Calculated properties

According to r2SCAN+rVV10, a vertical PtTe2/W0.75Mo0.25Se2 heterostructure of monolayers has a binding energy of 15.8 meV/Å², a spacing of 3.66 Å and an interface dipole of 0.0271 eV.

At the PET-MAD-S 1.6 (machine-learned potential) level, ScZr2Rh4Zn (space group R-3m) (+1.5% biaxial strain in the (11-20) plane) shows an energy relative to the unstrained cell of 4.333 meV/atom and a mean in-plane stress, positive in tension of 2.758 GPa.

According to r2SCAN, Pd6 Sb2 Sc1 (space group C2/m) has a field gradient Vzz (Sc) of 2.42 ×10²¹ V/m², a field gradient's asymmetry (Sc) of 0.52, a quadrupole coupling size (Sc) of 12.8 MHz, a highest NQR line (Sc) of 2.67 MHz, a field gradient Vzz (Sb) of -5.76 ×10²¹ V/m² and a field gradient's asymmetry (Sb) of 1.

At the HSE06 level, eringaite (Ca3Sc2Si3O12) shows a calculated band gap of 6.04 eV.

According to r2SCAN, Ga migration by the vacancy mechanism in TiO2 (space group P42/mnm) (rutile, on Ti's site, paired with a vacancy of Ti, charge -5) (remark: The guest and the vacancy have formal charges of one sign, so they may repel, and be kept together only by the definition) has a migration barrier (within the (0 0 1) plane) of 1.54 eV, a top of the highest hop in which the guest moves of 1.54 eV and a upper bound on the migration barrier (in all three dimensions) of 1.62 eV.

At the r2SCAN level, Li2 Mg1 Ni1 O4(100) surface (space group P2/c) (no spin) shows a surface energy of 1.24 J/m2.

According to r2SCAN, La1 N2 O1 V1 (space group P1) has an electron density of states mass of 2.8 m_e, an effective density of conduction states at 300 K of 1.2e+20 per cm³, a distance to the next conduction band of 0.25 eV, a hole mass of 1.3 m_e, a hole density of states mass of 1.9 m_e and an effective density of valence states at 300 K of 6.4e+19 per cm³.

According to r2SCAN, Ge3 Ir2 Tb3 (space group Cmcm) has a bulk modulus of 116 GPa.

At the r2SCAN level, YbAl3 (space group Pm-3m) shows a shear modulus of 71.7 GPa, a Young's modulus of 164 GPa, a Poisson ratio of 0.14, a density of 5.70 g/cm³, a hydrostatic bulk modulus of 76.3 GPa and a universal anisotropy index of 0.05. Experiment gives it a shear modulus of 73.6 GPa (polycrystal, 295 K, resonant ultrasound spectroscopy), a Young's modulus of 174 GPa (polycrystal, pulsed electric current sintered, resonant ultrasound spectroscopy), a Poisson's ratio of 0.182 (polycrystal, pulsed electric current sintered), a density of 5.683 g/cm³ (X-ray density) and a bulk modulus of 91.3 GPa (polycrystal, 295 K, resonant ultrasound spectroscopy).

At the PBEsol+DMFT at 600 K with a fixed double counting, paramagnetic level, As4 Co1 La2 (space group Pm) (double counting: fixed, kelvin: 600) shows a paramagnet's gap by DMFT of 0.0 eV, a mass enhancement by DMFT of 1.40, an electronic heat capacity coefficient γ by DMFT, per formula unit of 20.1 mJ/(mol K²), a paramagnet's largest lasting local moment along one axis by DMFT of 0.50 μB and a largest instantaneous local moment along one axis by DMFT of 1.50 μB.

At the HSE06 level, ordered Cs1.5K0.5Po (space group P-4m2) shows a calculated least direct gap of 2.17 eV, a calculated band gap with spin-orbit coupling of 1.54 eV and a calculated least direct gap with spin-orbit coupling of 1.59 eV.

At the r2SCAN level, H5 Os1 Y1 (space group Cmcm) shows an elastic constant (C44) of 35.4 GPa, an elastic constant (C55) of 43.4 GPa and an elastic constant (C66) of 46.4 GPa.